Formula  Symmetry  Case  expt.  Theory  Result
Ag7Bi3  C2/m, monoclinic  at the lattice parameters of Ag7In3  -  r2SCAN meta-GGA  average DOS within approximately ±0.2 eV of the Fermi level 0.301 states/eV per atom
CsBiSSe  R3m, rhombohedral  under biaxial strain of +1.6% in the (0001) plane  -  PET-OMat-S (machine-learned potential)  volume 33.8 A^3/atom
B-type lutetium pyrosilicate  -  -  Lu2Si2O7 (C2/m): optical gap = 7.15 eV (10 K, exciton peak in synchrotron VUV luminescence excitation)  HSE06 hybrid DFT  calculated bandgap energy 6.36 eV
Zn2OSe  P21, monoclinic  without spin polarization  -  r²SCAN+rVV10  volume 17.1 A^3/atom
BiTa3O9  P21/m, monoclinic  -  -  r²SCANh  total magnetic moment per atom 0.00 Bohr magnetons per atom
NiPt3Cu2  P4/mmm, tetragonal  -  -  r2SCAN meta-GGA  absolute value of the spin moment μS at the Ni site (SOC included) 1.06 μ_B
Sr2ZnAs  Amm2, orthorhombic  -  -  r²SCAN+rVV10  Sr 4d contribution to N(EF) in states per eV per Sr atom 0.39; Zn 3d contribution to N(EF) in states per eV per Zn atom 0.004; As 4s contribution to N(EF) in states per eV per As atom 0.010; As 4p contribution to N(EF) in states per eV per As atom 0.047
LiBS2O8  Pc, monoclinic  (001) slab, terminated by a half-occupied layer of O over O, a half-occupied layer of O and S, from the bulk band edges  -  HSE06 hybrid DFT  E_vac − E_CBM 2.37 eV